When Hf1 Mg1 Zn1 (P4/nmm, #129) is calculated with LDA, the electronic density of states near the Fermi level (within about 0.2 eV) is 0.642 states/eV per atom.
We ran r2SCAN on Ag6 Ge1 O8 S1 (I41/amd, #141) and found that its volume per atom is 14 Å3/atom. In experiments on it, the volume is 14.42 Å³/atom (diffraction).
When Cd5 Se5 Sn1 Te1 (P3m1, #156) (lattice parameters set to SnGe5Se5Te values) is calculated with OFR2, the electronic density of states near the Fermi level (within about 0.4 eV) is 0.146 states/eV per atom.
We ran r2SCAN + spin-orbit coupling on n-type carriers in orthorhombic ZnGeN2 and found that its 600 K Seebeck coefficient when doped to 1e+18 carriers per cubic centimeter is -378 uV/K, its 600 K Seebeck coefficient when doped to 1e+19 carriers per cubic centimeter is -191 uV/K and its 600 K Seebeck coefficient when doped to 1e+20 carriers per cubic centimeter is -61 uV/K.
When Ge4 O9 Sr1 (C2, #5) (lattice parameters set to CaGe4O9 values) is calculated with PBEsol, the minimum optical phonon frequency ω_min at the Γ point (imaginary modes negative) is 63.39 cm^-1, the average ε∞ is 3.567 and the long-wavelength index of refraction (isotropic average) is 1.889.
We ran r2SCAN+rVV10 on BiNi2Te2 (R-3m) and found that its DOS at EF with SOC is 0.72 per eV per atom.
When amorphous Zr48Al31Hf21 oxide is calculated with r2SCAN+rVV10 (remark: a learned potential made the glass), the average Born effective charge of Al is 3.01 e, the average Born effective charge of Hf is 4.93 e, the average Born effective charge of O is -2.36 e and the average Born effective charge of Zr is 4.98 e.
When Ag1 I1 Se3 (Pmna, #53) is calculated with r2SCAN+rVV10, the average Ag Bader charge is 0.33 e, the average Se Bader charge is 0.02 e and the average I Bader charge is -0.40 e.
When Mn1 Pd8 (I4/mmm, #139) (AFM stacking of FM (001) layers) is calculated with r2SCAN (remark: doubtful: it includes the strain energy of another functional's geometry), the E − EFM (FM-initialized reference) is 36.97 meV per Mn atom.
We ran r2SCAN on Mg3 S1 Se2 (Immm, #71) and found that its ΔEf is -1.5 eV/atom.
We ran r2SCAN on the (100) surface of cubic MgO2 and found that its γ_surf is 1.0 J m-2.
We ran the RPA on formation and cohesion (on r2SCAN's orbitals) on ilmenite-type MgGeO3 (R-3) and found that its E_coh (RPA) is 4.94 eV/atom and its random-phase-approximation (RPA) formation energy is -2.42 eV/atom. Experimentally, MgGeO3 (phase not stated) has a formation enthalpy of -1208.3 kJ/mol (298 K).